Simulation summary

MoPt3Co2 in P-6m2 | AM05 | magnetic moment 0.74 Bohr magnetons per atom
Li2Ni4AsP3 in Amm2 | SOGGA11 | volume 13.9 Å³ per atom
cubic Cs4Ca3InCl12 in #229 | r²SCAN+rVV10 shifted to the HSE06 gap | direct optical absorption coefficient α at λ = 589 nm 0.00 per μm | ideal solar cell efficiency for a 0.5 μm thick absorber with direct absorption only 2.6 %
monoclinic magnesium tungstate in #13, (001) facet, O-terminated, with O beneath, from the bulk band edges | HSE06 | surface ionisation energy 8.70 eV
monoclinic ZrVS4 in #12 | r²SCAN+rVV10 | real permittivity ε′ at 633 nm 9.6 | ε″(633 nm) 9.1
Cs2CdZnP2 in Ibam | HSE06 | calculated energy band gap 0.93 eV
Pd2Cu5Ag2 in C2/m | r2SCAN | ωp 6.29 eV | root-mean-square Fermi velocity 8.56 ×10⁵ m/s | ρ0 × λ 11.2 ×10⁻¹⁶ Ω m² | minimum plasma energy ħω_p 5.77 eV | maximum plasma energy ħω_p 6.60 eV | electrical resistivity times electron mean free path (ρ·λ) for transport along the best axis 10.5 ×10⁻¹⁶ Ω m²
orthorhombic La2Pt5Cu5 in #47 | r2SCAN | unscreened Drude plasma energy 4.17 eV | lowest bare plasma energy over all polarisations 3.42 eV | plasmonic quality factor −ε1/ε2 at 633 nm 0.18 | solar absorptance of an opaque sample 40 % | VLT (10 nm film) 21 % | width of the photon-energy range with hyperbolic dispersion 0.00 eV
tetragonal zinc telluride in #136 | PET-OMat-S (machine-learned potential) | Tr(κL)/3 at room temperature 5.385 W/(m K) | κL (⊥ c, 300 K) 4.703 W/(m K) | κph ∥ c at room temperature 6.751 W/(m K) | isotopically pure lattice thermal conductivity κ_pure at room temperature, averaged over x, y and z 5.517 W/(m K) [measured: ZnTe (F-43m): thermal conductivity 18 W/(m K) (300 K), thermal conductivity 0.18 W/(cm K), or 18 W/(m K) (300 K, lattice part)]
AlGeSe in R-3m | r²SCAN+rVV10 | calculated energy band gap 1.08 eV
orthorhombic LaNi4Pt in #65, (041) facet | r2SCAN | γ_surf 1.88 J/m^2
B-terminated rhombohedral MoB2-structured MoB2(0001) covered by Ag(111) | r²SCAN+rVV10 | work of separation (WoS) 2.35 J/m^2 | interfacial work of adhesion (bounded above by 2γ of the metal) 2.35 J/m^2 | contact angle 26 ° | metal–substrate distance 2.21 angstrom